Simulation summary

Experimentally, RbCl (Fm-3m) has a linear thermal expansion coefficient of 35.9 10⁻⁶/K (298 K), a Grüneisen parameter of 0 (NaCl structure, low-temperature limit (T to 0 K)), a heat capacity of 52.38 J/(mol K) (298 K) and a standard entropy of 94.6 J/(mol K) (298.15 K). r2SCAN gives rock salt rubidium chloride (RbCl) [Fm-3m, cubic] a mean linear thermal expansion coefficient at 300 K of 33.82 10⁻⁶/K, a mean Grüneisen parameter at 300 K of 1.527, a heat capacity at constant pressure at 300 K of 51.22 J/(mol K) and an entropy at 298.15 K of 94.16 J/(mol K). PBEsol predicts that YSc₃P₄ [Pm-3m, cubic] has a mean linear thermal expansion coefficient at 300 K of 9.553 10⁻⁶/K, a mean Grüneisen parameter at 300 K of 1.472, a heat capacity at constant pressure at 300 K of 180.08 J/(mol K) and an entropy at 298.15 K of 195.20 J/(mol K). In the lab, CaWO4 (I41/a) shows a linear thermal expansion coefficient of 14.1 10⁻⁶/K (scheelite, polycrystal, 298 to 1123 K, dilatometry), a Grüneisen parameter of 1.248 (tetragonal, 293 K, Hill average of single-crystal elastic constants), a heat capacity of 27.9 cal/(mol K) (292 to 322 K) and a standard entropy of 126.4 J/(mol K) (single crystal, 298 K). PET-OMAD-S (machine-learned potential) gives tetragonal calcium wolframate (CaWO4) a mean linear thermal expansion coefficient at 300 K of 9.962 10⁻⁶/K, a mean Grüneisen parameter at 300 K of 0.985, a heat capacity at constant pressure at 300 K of 114.96 J/(mol K) and an entropy at 298.15 K of 131.52 J/(mol K). r2SCAN gives rock salt tin monoarsenide (SnAs) [Fm-3m, cubic] a mean linear thermal expansion coefficient at 300 K of 17.59 10⁻⁶/K, a mean Grüneisen parameter at 300 K of 2.236, a heat capacity at constant pressure at 300 K of 50.96 J/(mol K) and an entropy at 298.15 K of 85.02 J/(mol K). PET-OMAD-S (machine-learned potential) predicts that ZrGe [Fm-3m] has a mean linear thermal expansion coefficient at 300 K of 8.856 10⁻⁶/K, a mean Grüneisen parameter at 300 K of 1.547, a heat capacity at constant pressure at 300 K of 47.38 J/(mol K) and an entropy at 298.15 K of 63.40 J/(mol K). r2SCAN gives AuIn₂ [Fm-3m, cubic] a mean linear thermal expansion coefficient at 300 K of 19.52 10⁻⁶/K, a mean Grüneisen parameter at 300 K of 2.255, a heat capacity at constant pressure at 300 K of 77.07 J/(mol K) and an entropy at 298.15 K of 140.76 J/(mol K). PET-OMAD-S (machine-learned potential) gives MoIr3 [Pm-3m] a mean linear thermal expansion coefficient at 300 K of 7.421 10⁻⁶/K, a mean Grüneisen parameter at 300 K of 2.718, a heat capacity at constant pressure at 300 K of 97.00 J/(mol K) and an entropy at 298.15 K of 135.84 J/(mol K). Experiment gives NiO (Fm-3m) a linear thermal expansion coefficient of 14 10⁻⁶/K, a heat capacity of 10.6 cal/(mol K) (298 K) and a standard entropy of 9.1 cal/(mol K) (298 K, nonstoichiometric compound). Experiment gives NiO (trigonal, R-3m) a Grüneisen parameter of 1.391 (single crystal, 296 K, ultrasonic pulse). r2SCAN gives nickelous oxide (NiO) [P4₂/mmc, tetragonal] a mean linear thermal expansion coefficient at 300 K of 4.836 10⁻⁶/K, a mean Grüneisen parameter at 300 K of 0.970, a heat capacity at constant pressure at 300 K of 36.14 J/(mol K) and an entropy at 298.15 K of 31.70 J/(mol K). PBEsol predicts that NaLi5 [P-62m] has a mean linear thermal expansion coefficient at 300 K of 39.93 10⁻⁶/K, a mean Grüneisen parameter at 300 K of 0.871, a heat capacity at constant pressure at 300 K of 144.90 J/(mol K) and an entropy at 298.15 K of 182.40 J/(mol K). PET-OMAD-S (machine-learned potential) gives Cu3Au-type ZrPt₃ a mean linear thermal expansion coefficient at 300 K of 8.848 10⁻⁶/K, a mean Grüneisen parameter at 300 K of 2.316, a heat capacity at constant pressure at 300 K of 98.08 J/(mol K) and an entropy at 298.15 K of 152.08 J/(mol K). PET-OMAD-S (machine-learned potential) gives ScBiAl2O6 [R3] a mean linear thermal expansion coefficient at 300 K of 5.322 10⁻⁶/K, a mean Grüneisen parameter at 300 K of 0.873, a heat capacity at constant pressure at 300 K of 187.9 J/(mol K) and an entropy at 298.15 K of 172.0 J/(mol K). r2SCAN predicts that ordered CoSi₁.₅Ge₀.₅ [Pn-3m, cubic] has a mean linear thermal expansion coefficient at 300 K of 9.143 10⁻⁶/K, a mean Grüneisen parameter at 300 K of 1.815, a heat capacity at constant pressure at 300 K of 66.69 J/(mol K) and an entropy at 298.15 K of 68.04 J/(mol K). Experiment gives ZrB2 (P6/mmm) a linear thermal expansion coefficient of 6.83 10⁻⁶/K (C32), a heat capacity of 48.24 J/(mol K) (298.15 K, adiabatic calorimetry) and a standard entropy of 35.9 J/(mol K) (298 K). PBEsol gives AlB2-type ZrB2 [P6/mmm] a mean linear thermal expansion coefficient at 300 K of 4.656 10⁻⁶/K, a mean Grüneisen parameter at 300 K of 1.330, a heat capacity at constant pressure at 300 K of 48.18 J/(mol K) and an entropy at 298.15 K of 34.89 J/(mol K). r2SCAN gives LaYP₂ [P4/mmm, tetragonal] a mean linear thermal expansion coefficient at 300 K of 9.243 10⁻⁶/K, a mean Grüneisen parameter at 300 K of 1.486, a heat capacity at constant pressure at 300 K of 94.48 J/(mol K) and an entropy at 298.15 K of 125.72 J/(mol K). r2SCAN gives TiGe₃O₈ [C222, orthorhombic] a mean linear thermal expansion coefficient at 300 K of 3.794 10⁻⁶/K, a mean Grüneisen parameter at 300 K of 0.826, a heat capacity at constant pressure at 300 K of 209.6 J/(mol K) and an entropy at 298.15 K of 175.4 J/(mol K). PBEsol gives TiNb₂Ir₉ [P-3m1, trigonal] a mean linear thermal expansion coefficient at 300 K of 6.086 10⁻⁶/K, a mean Grüneisen parameter at 300 K of 2.274, a heat capacity at constant pressure at 300 K of 291.0 J/(mol K) and an entropy at 298.15 K of 393.7 J/(mol K).